Simulation summary

Na2SnCl6 (space group P21/c) was studied in r2SCAN+rVV10, where its calculated energy gap equals 3.57 eV. Al5N4 (space group R-3m, #166) was studied in optB88-vdW, where its calculated energy gap equals 0.00 eV. Na4Ag2SbP (space group Amm2) was studied in HSE06, where its calculated energy gap equals 1.15 eV. Mn2FeZn (space group P4/mmm) was studied in PBEsol+SOC, where its calculated energy gap equals 0.00 eV. ZnSnSSe (space group P2/m, #10) was studied in PBEsol, where its calculated energy gap equals 0.00 eV. Within PBEsol, TaMo15 (space group Pm-3m) (+1.5% biaxial strain in the (001) plane, other dimensions held) is found to have a calculated energy gap of 0.00 eV. Within r²SCAN, ZnCdSn2P3As (space group P1, #1) is found to have a calculated energy gap of 0.75 eV. ErMn2H6 (space group F-43m, #216) was studied in HSE06 (remark: 4f levels left out), where its calculated energy gap equals 2.79 eV. Within LDA, CaScSb2 (space group I4/mmm, #139) (+1.2% biaxial strain in the (001) plane) is found to have a calculated energy gap of 0.00 eV. Ti8MnSn2 (space group Immm) was studied in r²SCAN, where its calculated energy gap equals 0.00 eV. Within rSCAN, Mg2Hg2S3Se (space group R3m, #160) is found to have a calculated energy gap of 0.63 eV. SiSn (space group P-6m2) (at 2 GPa) was studied in r2SCAN-L, where its calculated energy gap equals 0.40 eV. C13H22O4 (space group P-1, #2) was studied in HSE06, where its calculated energy gap equals 6.86 eV. Within HSE06, Ba8RhAs3Cl4 (space group R-3m, #166) is found to have a calculated energy gap of 1.85 eV. Within r2SCAN+U, K3AgNi2Cl9 (space group P-3m1) is found to have a calculated energy gap of 0.00 eV. CsBa4Hf2Ta3O16 (space group P4/mmm, #123) was studied in HSE06, where its calculated energy gap equals 2.72 eV. Ni5Ge2Si3 (space group P2/m) was studied in WC, where its calculated energy gap equals 0.00 eV. KLiTe (space group P4/nmm) was studied in G0W0 with spin-orbit coupling, where its calculated energy gap equals 4.04 eV. Within HSE06, half-Heusler zirconium nickel stannide is found to have a calculated energy gap of 0.59 eV. Experiment gives it a band gap of 0.46 eV (activation of high-temperature resistivity). Sc2Au3Zn5 (space group Cmc2_1, #36) was studied in r²SCAN, where its calculated energy gap equals 0.00 eV. Within LDA, CuAgZnSiTe4 (space group I-4) (remark: doubtful: the gap is so narrow that the bands may be crossed or inverted) is found to have a calculated energy gap of 0.10 eV. CrMnPt6 (space group P4/mmm, #123) (+2% biaxial strain in the (110) plane, other dimensions held) was studied in PBEsol, where its calculated energy gap equals 0.00 eV. Ba2CdB2O6 (space group C2/m) (+2% uniaxial strain along [010]) was studied in evGW0@r2SCAN, where its calculated energy gap equals 5.63 eV. Within HSEsol, antifluorite dirubidium oxide is found to have a calculated energy gap of 2.78 eV.